DFT results

Crystal	Space group	Case	Method	Cell volume per atom [A^3/atom]	observed
rock-salt MgS	Fm-3m	+1.5% uniaxial strain along [110]	SevenNet-0 (machine-learned potential)	17.9	unstrained MgS (Fm-3m): volume 17.61 Å³/atom (diffraction)
TiAl3-type NbGa₃	-	-	LDA	15.1	volume 15.69 Å³/atom (diffraction)
Cr1 Cs4 Pt1 Se4	P2₁, no. 4	-	PBE	34.9	-
Lu1 O3 P1	R-3c, no. 167	-	PBEsol	12.7	-
B2 cobalt monoaluminide	-	+2.25% biaxial strain parallel to (111)	EAM (force field)	13.5	-
Ag1 As2 Li5	P3m1, no. 156	-	HSE06	16.2	-
Cd1 Te2 Zn1	P-4m2, no. 115	-	PBEsol	31.0	-
Br1 Eu1 O4 Sb2	P4/mmm, no. 123	-	r2SCAN	16.6	-
Zr3ON2S2	R-3m	-	r2SCAN+rVV10	15.3	-
zinc diselenide (ZnSe₂)	P-42₁m, no. 113	-	r2SCAN+D4	24.5	-
C4 Cs4 Pd1 Pt1	P-3m1, no. 164	1/1 superlattice	PBE	30.3	-
Cl4 K2 Mg1	I4/mmm, no. 139	-	r2SCAN	27.2	-
Bi1 Pb1 Zr6	P-4m2, no. 115	-	r2SCAN	23.0	-
Al1 Ba1 F6 K1	P3m1, no. 156	-	r2SCAN	13.6	-
nickel monoaluminide (NiAl)	R-3m, no. 166	-	LDA	12.2	NiAl (Pm-3m): volume 11.96 Å³/atom (diffraction)
Fe2 Ir5 Sc1	I4/mmm, no. 139	-	PBE	14.2	-